First-principles data

At the r²SCAN level, KAuSe2O8 (P-1, #2) shows a mean distance to the nearest neighbour of 1.766 Å and a mean distance from the K site to its 12 nearest neighbours of 3.155 Å. At the r2SCAN+rVV10 level, RbK3Np2Te6 (C2/m) shows a net magnetic moment of 0.00 μB per atom. At the TASK level, SrCaSe4 (P4/nbm, #125) (on the lattice of SrCaTe4) shows a calculated band gap of 1.68 eV. According to SOGGA11, Cd on the In site in Sc3In2Te6 (C2/m, #12) (1 in 6) has a density of states within about 0.4 eV of the Fermi level of 0.232 states/eV per atom. At the HSE06 level, the (100) surface of ZrCoSi (Pnma) (9.6 Å film) shows a density of states within about 0.2 eV of the Fermi level of 0.371 states/eV per atom. At the r²SCAN level, Mg3MoN4 (C2/m, #12) (at 300 K) shows a lattice thermal conductivity (a) of 20 W/(m K), a lattice thermal conductivity (b) of 17 W/(m K) and a lattice thermal conductivity (c) of 18 W/(m K). At the r2SCAN + SOC level, holes in SrMg2FeH8 (P-3m1) (remark: The holes are so heavy that they may hop rather than move in bands, which the calculation assumes) shows a Seebeck coefficient at 600 K (doping 1e+18 per cm³) of 866 μV/K, a Seebeck coefficient at 600 K (doping 1e+19 per cm³) of 667 μV/K, a Seebeck coefficient at 600 K (doping 1e+20 per cm³) of 469 μV/K and a Seebeck coefficient at 600 K (doping 1e+21 per cm³) of 271 μV/K. At the r²SCAN level, EuHP4O12 (P-1, #2) shows an elastic constant (C44) of 29.3 GPa, an elastic constant (C55) of 21.0 GPa, an elastic constant (C66) of 41.0 GPa, an elastic constant (C14) of 4.8 GPa, an elastic constant (C15) of -15.4 GPa and an elastic constant (C16) of 0.2 GPa. According to r²SCAN, Sr3Zn4Sn2 (C2/m, #12) (remark: metallic, and in good metals electrons carry most of the heat) has a bulk over shear modulus of 1.43, a longitudinal sound speed of 3.85 km/s, a transverse sound speed of 2.32 km/s, a mean sound speed of 2.56 km/s, a Debye temperature of 255 K and a minimum lattice thermal conductivity of 0.53 W/(m K). According to r2SCAN+U and HSE06, Cr3Ti4(PO4)6 (P-1, #2) has a strongest infrared line of 920 cm-1, a strongest infrared line's intensity of 4871 km/mol, a total infrared intensity of 35579 km/mol and a highest polar longitudinal frequency of 1262 cm-1. At the r²SCAN level, HfNi5 (F-43m, #216) shows a field gradient Vzz (Hf) of 0.00 ×10²¹ V/m². At the r2SCAN+rVV10 level, C10H8N2O2 (Pc, #7) shows a distance to the next valence band of 0.00 eV. According to r2SCAN+rVV10 with HSE06 band edges, antisite Cd on the In sublattice in AgCd2InS4 (I-42m, #121) (in the growth that favours it most) has a formation energy with Fermi level in mid gap of 0.62 eV. According to Stillinger-Weber (force field), Cd3ZnSTe3 (R3m) has a bulk modulus of 49 GPa. At the r²SCAN level, AgMgRuF6 (P-31c) (at 300 K) shows an isochoric heat capacity of 2.51 MJ/(m³ K). At the r2SCAN+U level, MnOF(100) (C2/m, #12) (F termination above Mn2O2, from the bulk band edges) shows a surface electron affinity of 6.03 eV. According to r²SCAN, YPt2Cu (P4/mmm, #123) has a daylight through a 10 nm film of 16 %, a width of hyperbolic range of 0.00 eV and a mean interband ε2 from 800 to 2500 nm of 23. At the r2SCAN0 level, B2 YIr (Pm-3m, #221) shows a volume of 19.8 Å³ per atom. Experimentally, it has a volume of 19.65 Å³/atom (diffraction). According to r²SCAN, Zr5TiAl3 (P6_3/mcm, #193) has a formation energy of -0.38 eV per atom. According to r2SCANh, TeO3 (C2/c) has a formation energy of -0.64 eV per atom. In the lab, TeO3 (R-3c) shows a formation enthalpy of -348 kJ/mol (298 K). At the r2SCAN+rVV10 level, BaCuBiAs (P4/nmm, #129) shows a quadrupole coupling size (Cu) of 1.12 MHz, a highest NQR line (Cu) of 0.562 MHz, a field gradient Vzz (Bi) of -84.4 ×10²¹ V/m², a field gradient's asymmetry (Bi) of 0.00, a quadrupole coupling size (Bi) of 862 MHz and a highest NQR line (Bi) of 144 MHz. At the r2SCAN + SOC level, chalcopyrite MgSiP2 shows a undoped carriers of each sign (900 K) of 2.6e+15 per cm³. According to r²SCAN, Eu2TiO5 (Pnma, #62) (at 600 K) has a median speed (heat carriers along the worst direction) of 2.6 km/s and a median lifetime (heat carriers along the worst direction) of 11 ps. According to PBEsol, ZrNbAlC (P6_3mc, #186) has a bulk modulus of 159 GPa. According to r²SCAN, AgBiCu2F8(112) (I422, #97) (F termination above F, F, F and AgBiCu2) has an outer atoms move out from slab middle (F) of -0.09 Å. According to r2SCAN+SOC, Li6AsP (P-6m2) has a volume of 15.3 Å³ per atom. At the AM05 level, Sc on the Lu site in Lu2Si2O7 (C2/m, #12) (10% Sc) shows a calculated widest gap near the Fermi level of 4.744 eV and a calculated gap between filled and empty levels of 4.744 eV. As measured, undoped Lu2Si2O7 (C2/m) has an optical gap of 7.15 eV (10 K, exciton peak in synchrotron VUV luminescence excitation). According to HSE06 + SOC, electrons as charge carriers in TaO2F (Imma, #74) has a Seebeck coefficient at 600 K (doping 1e+18 per cm³) of -626 μV/K, a Seebeck coefficient at 600 K (doping 1e+19 per cm³) of -431 μV/K, a Seebeck coefficient at 600 K (doping 1e+20 per cm³) of -253 μV/K and a Seebeck coefficient at 600 K (doping 1e+21 per cm³) of -116 μV/K. According to r2SCAN with HSE06 band edges, Li on the Ca site in Ca4Nb2O9 (P2_1/c, #14) (site 4e at 0.38 0.02 0.07, in the growth that favours it most) has a formation energy with Fermi level at valence band top (charge +2) of 0.07 eV and a formation energy with Fermi level at valence band top (charge -1) of 2.65 eV. According to r²SCAN, In5As4Sb (R3m) (at 0.5 GPa) (remark: without LO-TO splitting) has a highest zone-center phonon frequency of 225 cm⁻¹. According to HSE06, Hf3ZrN (Pm-3m) has a calculated band gap of 0.00 eV. According to r²SCAN, MgGa3Sn (Pmmn, #59) has a wavelength (dip in reflectance) of 710 nm and a reflectance (dip in reflectance) of 78 %.